First-principles data

tetragonal Mn5SnO8 (I-4m2) | r2SCAN+U | calculated band gap 0.00 eV
monoclinic La2O2(SeO3) (Pc) | DFT (r2SCAN) | volume 16.9 Å³/atom
rhombohedral LaPdGaZn (R3m) | HISS | density of states within about 0.2 eV of the Fermi level 0.680 states/eV per atom | mean Fermi velocity 4.764 10⁵ m/s
Pt(001) on Y2SiO5(001) (X2 oxyorthosilicate structure) | r2SCAN+rVV10 (remark: this method failed a lab check: a work of adhesion's change between two substrates) | work of separation 1.21 J/m² | work of adhesion (at most twice the metal's surface energy) 1.21 J/m² | contact angle 121 degrees
ZnHfN2 (I41/amd) | DFT (r2SCAN) | quadrupole coupling size (Hf) 219 MHz | highest NQR line (Hf) 47.0 MHz | field gradient Vzz (N) 3.53 ×10²¹ V/m² | field gradient's asymmetry (N) 0.73 | quadrupole coupling size (N) 1.74 MHz | highest NQR line (N) 1.62 MHz
orthorhombic PaNbO5 (P2221) | r2SCAN shifted to the HSE06 gap | refractive index at long wavelengths 2.13 | electronic permittivity 4.54 | refractive index at 589 nm 2.19 | birefringence at long wavelengths 0.106 | birefringence at 589 nm 0.105 | Abbe number 26
tetragonal Zr6TiPd (I4/mmm) | DFT (r2SCAN) | magnetic moment 0.00 μB/atom
MoRu (Cmmm) | DFT (r2SCAN) | colour CIELAB (L*) 84 | colour CIELAB (a*) 1 | colour CIELAB (b*) -1 | colour CIELAB (C*) 1
(121)-oriented DyFeO3 orthoferrite surface, top layer O, then 2 O, O and O, from the bulk band edges | hybrid DFT (HSE06) (remark: 4f levels left out) | surface ionization energy 7.18 eV
orthorhombic Na3Zn2O4 (Pnnm) | DFT (r2SCAN) | plasma frequency 1.68 eV | rms Fermi velocity 1.88 ×10⁵ m/s | resistivity times mean free path 34.5 ×10⁻¹⁶ Ω m² | lowest plasma frequency 0.44 eV | highest plasma frequency 2.67 eV | resistivity times mean free path along best axis 14.2 ×10⁻¹⁶ Ω m²
orthorhombic BiRhO3 (Pnma) | r2SCAN + spin-orbit coupling (remark: The undoped crystal's own electrons and holes change the coefficient by 10 μV/K or more up to 10¹⁹ per cm³ at 600 K and up to 10²⁰ at 900 K, and the second set's often at heavier doping and lower temperature too. Those values, of which some even have their sign reversed, hang on the gap, and on giving electrons and holes the same relaxation time. r2SCAN usually makes a gap too narrow. HSE06 gives these bands a gap of 1.65 eV) | undoped Seebeck coefficient (c, 300 K) 17 μV/K | undoped Seebeck coefficient (c, 600 K) -67 μV/K | undoped Seebeck coefficient (c, 900 K) -104 μV/K
Ag7AsS6 (P213) | DFT (PBE) | calculated least direct gap 0.47 eV
tetragonal CaPdCuGa2 (I-4m2), at 2.5 GPa | DFT (PBEsol) (remark: doubtful: it relaxed to a cell whose proportions differ from the given one's by over 8%) | volume 17.4 Å³/atom
orthorhombic La2AgScSe5 (Cmc21) | r2SCAN+rVV10 | calculated least direct gap 0.49 eV
orthorhombic Sr2YGaS5 (Cmc21) | DFT (r2SCAN) | highest polar longitudinal frequency 406 cm-1
monoclinic KCe(CO3)2 (C2/c) | r2SCAN+U | electrons per atom (filled shells, K 3p) 6.0 | band centre from the valence band top (filled shells, K 3p) -13.55 eV | electrons per atom (filled shells, Ce 5d) 1.1 | band centre from the valence band top (filled shells, Ce 5d) -6.02 eV | electrons per atom (filled shells, Ce 4f) 1.2 | band centre from the valence band top (filled shells, Ce 4f) -0.26 eV
a-Zr0.8Al0.2O1.16N0.5–GaN interface | r2SCAN with hybrid band edges (remark: a learned potential made the glass; this method failed a lab check: barrier for electrons) | electron barrier 0.743 eV
P-4m2 Si3Ge(210) [diamond structure (310)] on I4/mcm Ba3TiS5(001) | r2SCAN+rVV10 with HSE06 band edges | valence offset (film less substrate) 0.83 eV | conduction offset (film less substrate) -0.55 eV
Fe4Sb12Te (Im-3) | DFT (r2SCAN) | formation energy 0.10 eV/atom
triclinic Zn4MnFe3O8 (P1) | r2SCAN+U | shear modulus 24 GPa | Young's modulus 67 GPa
tetragonal Ta4N5 (I4/m), -1% biaxial strain in the (100) plane | DFT (r2SCAN) | lattice constant c 4.229 Å | density 13.24 g/cm³ | mean distance to the nearest neighbour 2.092 Å | shortest distance from Ta to its first shell of neighbours 2.061 Å | longest distance from Ta to its first shell of neighbours 2.215 Å | strain normal to the (100) plane 0.578 % [expt.: unstrained Ta4N5 (I4/m): a = 6.835, c = 4.272 Å]
tetragonal Zr4In3Al (P4/mmm) | DFT (r2SCAN) | electrons per atom (filled shells, Al 3p) 2.2 | band centre from the Fermi level (filled shells, Al 3p) -2.57 eV
SrCaMgAsP (Cmc21) | r2SCAN+rVV10 | field gradient Vzz (As) 4.85 ×10²¹ V/m² | field gradient's asymmetry (As) 0.62 | quadrupole coupling size (As) 36.5 MHz | highest NQR line (As) 19.4 MHz | field gradient Vzz (P) 2.17 ×10²¹ V/m² | field gradient's asymmetry (P) 0.07
YPtGe (Pnma) | DFT (r2SCAN) | field gradient Vzz (Y) 0.78 ×10²¹ V/m² | field gradient's asymmetry (Y) 0.12 | field gradient Vzz (Ge) 6.93 ×10²¹ V/m² | field gradient's asymmetry (Ge) 0.15 | quadrupole coupling size (Ge) 32.8 MHz | highest NQR line (Ge) 5.46 MHz
L12-ordered Mn3Ir, at 600 K | DFT (r2SCAN) (remark: These force constants put the top of the spectrum at 283 cm⁻¹, where frozen waves give 303, so the fit is doubtful) | cubic forces at classical thermal displacements percent of harmonic 19 | four phonon percent of heat carrying phonons scattering 11 | tunnelling percent of conductivity 4
(111)-oriented orthorhombic Ca3Au2Bi2 surface (Cmmm), top layer Au, then Ca | r2SCAN+rVV10 | work function 3.64 eV
FeWO4Cl (P4/nmm) | r2SCAN+U+rVV10 | log moment slope with log volume 0.28 | hydrostatic bulk modulus 29.7 GPa
orthorhombic Ni3Zn (Cmmm) | DFT (r2SCAN) | resistivity times mean free path along worst axis 9.07 ×10⁻¹⁶ Ω m² | spin polarisation of current 20 %
monoclinic Mg2HfTaN4 (P2/m) | DFT (r2SCAN) | wavelength (dip in reflectance) 630 nm | reflectance (dip in reflectance) 7 %
triclinic C4H6O2S2 (P-1), at 6 GPa | HSE06+D3 | calculated smallest direct gap 3.719 eV
orthorhombic AuGa (Pnma) | DFT (r2SCAN) | mean phonon frequency (Au) 79 cm-1 | mean phonon frequency (Ga) 141 cm-1
tetragonal CuPd5Cd2 (I4/mmm) | SevenNet-l3i5 (machine-learned potential) | elastic constant C44 72.69 GPa | Poisson's ratio (Hill average) 0.371 | longitudinal speed of sound in a polycrystal 4.165 km/s | transverse speed of sound in a polycrystal 1.884 km/s | elastic Debye temperature 250.6 K